First-principles data

Rb2(O2)F2 (space group No. 14)
functional: r2SCAN meta-GGA
other spins edge below the valence band top: 0.00 eV
other spins edge above the conduction band bottom: 4.29 eV

VIr3 (space group No. 221), under 9 GPa
functional: DFT-LDA
volume: 13 Å³ per atom
measured: VIr3 (Pm-3m) at ambient pressure: volume 13.83 Å³/atom (diffraction)

RbCuMnS2 (space group I-4m2)
functional: r2SCAN meta-GGA
field gradient Vzz (S): 2.40 ×10²¹ V/m²
field gradient's asymmetry (S): 0.03
quadrupole coupling size (S): 4.03 MHz
highest NQR line (S): 2.02 MHz

Ba3Ga4Sn7 (space group No. 12)
functional: r2SCAN meta-GGA
volume: 28 Å³ per atom

InAl4Sb5 (space group Cm)
functional: DFT (PBEsol)
lowest optical phonon at the zone centre (negative if imaginary): 41.47 cm⁻¹

ordered Sn0.5Ge0.5O2(010) surface (space group No. 65), O-terminated, with SnGeO2 beneath
functional: r2SCAN meta-GGA
surface energy: 1.3 J/m²

Fr3IrH6 (space group Fm-3m)
functional: r2SCAN meta-GGA
nearest neighbours (Ir–H): 1.68 Å
nearest neighbours (Fr–H): 2.96 Å

MnSb2Se5 (space group No. 1)
functional: r²SCAN+rVV10
remark: the magnetic order is undecided
net magnetic moment: 0.4 μB per atom